Computed values

Within HSE, Pb2MgSe3 (Immm, #71) is found to have a calculated smallest direct gap of 1.643 eV.

Within HSEsol, ferroelectric LiNbO3 (R3c) is found to have a calculated E_gap of 5.09 eV. As measured, it has a band gap of 4.0 eV (approximate).

Within GGA-PBEsol, ordered Cd0.4Hg0.6Te (R3m, #160) is found to have a wavenumber of the lowest-lying optical phonon at the Brillouin zone centre (negative if imaginary) of 16.63 cm-1, a lattice thermal conductivity (κxx + κyy + κzz)/3 at 300 K of 1.653 W/(m·K), a κ_lat ⊥ c at 300 K of 1.807 W/(m·K) and a κl,avg (300 K, no isotope scattering) of 1.662 W/(m·K). In experiments on Cd0.4Hg0.6Te (alloy, F-43m), the thermal conductivity is 0.924 W/(m K) (298 K, laser flash).

Cu2Ge2AsP3 (C2, #5) was studied in r²SCAN, where its occupied As 4s band centre relative to EF equals -10.90 eV, its per-atom electron population of the occupied As(4p) states equals 3.6, its occupied As 4p band centre relative to EF equals -3.15 eV, its per-atom electron population of the occupied P(3p) states equals 3.8 and its occupied P 3p band centre relative to EF equals -3.44 eV.